{"formula": "L21 Mn2TiAl", "xc": "r²SCAN", "volume per atom [Å^3/atom]": 13.4}
{"formula": "NiAs-type titanium monosulfide", "xc": "r²SCAN", "volume per atom [Å^3/atom]": 14.8, "measured": "volume 15.18 Å³/atom (diffraction)"}
{"formula": "KAlTe2", "sg": "P42/m", "case": "+3% biaxial strain in the (001) plane", "xc": "SOGGA", "volume per atom [Å^3/atom]": 48.2}
{"formula": "HfMn2As2", "sg": "I4/mmm", "case": "-0.5% biaxial strain in the (110) plane", "xc": "PET-OMat-S (machine-learned potential)", "volume per atom [Å^3/atom]": 15.0}